Simulation summary

[hybrid DFT (HSE06)] PtB2S4O16 (space group P-1, triclinic), (1 0 0) slab, O-terminated, with SO2 beneath, from the bulk band edges: E_vac − E_VBM = 8.53 eV
[rVV10] C6H16O14 (space group P-1, triclinic), -1% equibiaxial strain in (001): volume per atom = 7.3 A^3/atom [experimental value: unstrained C6H16O14 (P-1): volume = 7.50 Å³/atom (295 K, diffraction)]